Be3N2 (Ia-3) / hybrid DFT (HSE06) / calculated direct band gap: 4.57 eV [measured: Be3N2 (Ia-3): band gap = 3.8 eV (film, ellipsometry)]
SrCaSi2P4 (#82) / DFT (r2SCAN) / calculated direct band gap: 1.71 eV